Simulation summary

[r2SCAN+U] CaCrLaO6V in Pc: gap slope with pressure = -4.0 meV/GPa, computed gap slope with log volume = 0.75 eV, computed least direct gap slope with log volume = 0.91 eV, log moment slope with log volume = 0.34, hydrostatic bulk modulus = 190 GPa
[r2SCAN+U] MoO6WZn2 in P21/c: gap slope with pressure = -2.8 meV/GPa, computed gap slope with log volume = 0.59 eV, computed least direct gap slope with log volume = 0.53 eV, log moment slope with log volume = 0.11, hydrostatic bulk modulus = 210 GPa
[r2SCAN+rVV10] C4H6CaN6O8P2 in P21/c: gap slope with pressure = -14.5 meV/GPa, computed gap slope with log volume = 0.27 eV, computed least direct gap slope with log volume = -0.02 eV, hydrostatic bulk modulus = 18.9 GPa
[r2SCAN+rVV10] Cl6FrI in R-3m: gap slope with pressure = -103 meV/GPa, computed gap slope with log volume = 1.42 eV, computed least direct gap slope with log volume = 1.29 eV, hydrostatic bulk modulus = 13.8 GPa
[r2SCAN+rVV10] C5H7ClNO4PZn in P21/c: gap slope with pressure = 66.8 meV/GPa, computed gap slope with log volume = -1.31 eV, computed least direct gap slope with log volume = -1.14 eV, hydrostatic bulk modulus = 19.6 GPa
[DFT (r2SCAN)] GaInO5Sr2 in Cmc21: gap slope with pressure = 32.7 meV/GPa, computed gap slope with log volume = -3.46 eV, computed least direct gap slope with log volume = -3.87 eV, hydrostatic bulk modulus = 106 GPa
[r2SCAN+U] FeMgO6Si2 in C2/c: gap slope with pressure = -7.3 meV/GPa, computed gap slope with log volume = 0.88 eV, computed least direct gap slope with log volume = 0.84 eV, log moment slope with log volume = 0.01, hydrostatic bulk modulus = 120 GPa
[DFT (r2SCAN)] La3O24Y13 in P1: gap slope with pressure = 16.6 meV/GPa, computed gap slope with log volume = -2.35 eV, computed least direct gap slope with log volume = -3.30 eV, hydrostatic bulk modulus = 141 GPa
[r2SCAN+rVV10] K2NaH2IO6·4H2O in P-1: gap slope with pressure = 67.9 meV/GPa, computed gap slope with log volume = -2.20 eV, computed least direct gap slope with log volume = -2.20 eV, hydrostatic bulk modulus = 32.5 GPa
[r2SCAN+rVV10] Ag2BaSSe3Sn in P1: gap slope with pressure = -68.5 meV/GPa, computed gap slope with log volume = 2.43 eV, computed least direct gap slope with log volume = 2.19 eV, hydrostatic bulk modulus = 35.4 GPa
[DFT (r2SCAN)] Tl2SnO3 in Pnma: gap slope with pressure = 12.5 meV/GPa, computed gap slope with log volume = -0.50 eV, computed least direct gap slope with log volume = 1.41 eV, hydrostatic bulk modulus = 40.1 GPa
[DFT (r2SCAN)] indium sulfide in R-3: gap slope with pressure = 111 meV/GPa, computed gap slope with log volume = -6.70 eV, computed least direct gap slope with log volume = -6.75 eV, hydrostatic bulk modulus = 60.1 GPa; vs measured: In2S3 (I41/amd): bulk modulus 57 GPa (powder, 300 K, synchrotron X-ray diffraction in a diamond anvil cell); In2S3 (spinel, Fd-3m): pressure slope of the gap 76 meV/GPa (298 K, indirect gap, optical absorption)
[r2SCAN+U] Cr3BO6 in Pnma: gap slope with pressure = 14.2 meV/GPa, computed gap slope with log volume = -3.12 eV, computed least direct gap slope with log volume = -3.11 eV, log moment slope with log volume = 0.22, hydrostatic bulk modulus = 219 GPa
[r2SCAN+rVV10] Ag3HfTe8Y3 in R-3m: gap slope with pressure = -58.2 meV/GPa, computed gap slope with log volume = 2.75 eV, computed least direct gap slope with log volume = 2.50 eV, hydrostatic bulk modulus = 47.3 GPa
[r2SCAN+rVV10] HgZnSe2 in Cm: gap slope with pressure = 39.2 meV/GPa, computed gap slope with log volume = -2.34 eV, computed least direct gap slope with log volume = -2.34 eV, hydrostatic bulk modulus = 59.8 GPa
[r2SCAN+rVV10] C11H12ClO4P in P-1: gap slope with pressure = -75.0 meV/GPa, computed gap slope with log volume = 0.95 eV, computed least direct gap slope with log volume = 0.92 eV, hydrostatic bulk modulus = 12.7 GPa